Crystal & Space group & System & measured & Functional & Remark & Mean atomic volume [Å3/atom] \\
\hline
MgZnO2 & R3m & - & - & PET-MAD-S 1.6 (machine-learned potential) & - & 12 \\
NaLiO & P4/nmm & - & - & r²SCANh & - & 10 \\
rock-salt SrS & Fm-3m & - & volume 27.27 Å³/atom (diffraction) & DFT-PBE & - & 28 \\
LiLuZnF$_6$ & P312 & - & - & DFT-r2SCAN & - & 12 \\
Sc3SnN & Pm-3m & - & - & DFT-r2SCAN & - & 18 \\
K$_2$AgP & Cmcm & - & volume 28.14 Å³/atom (diffraction) & rSCAN & - & 28 \\
Zr$_5$Si$_3$S & P6$_3$/mcm & - & - & DFT-PBEsol & - & 18 \\
Cd$_2$SCl$_2$ & P3m1 & - & - & r²SCAN+D4 & - & 25 \\
AcAlI & P$\bar{3}$m1 & - & - & r²SCAN+rVV10 & - & 36 \\
3C-SiC & F-43m & -2% uniaxial strain along [110] & unstrained SiC (F-43m): volume 10.35 Å³/atom (diffraction) & PBE+D3 & doubtful & 10 \\
PtCu$_3$ & Pm$\bar{3}$m & under uniaxial strain of -1.2% in the [001] direction & - & DFT-r2SCAN & - & 12 \\
Rb$_2$FeO(PO$_4$) & Cc & - & - & r²SCAN+U & - & 18 \\
TlC$_2$O$_2$ & C2/m & - & - & DFT-r2SCAN & - & 20 \\
Ta$_5$VC$_6$ & P$\bar{3}$m1 & - & - & DFT-PBE & - & 11 \\
NbN$_2$ & P2$_1$/c & - & - & DFT-r2SCAN & - & 10 \\
TiSiC$_2$ & R3m & - & - & DFT-r2SCAN & - & 12 \\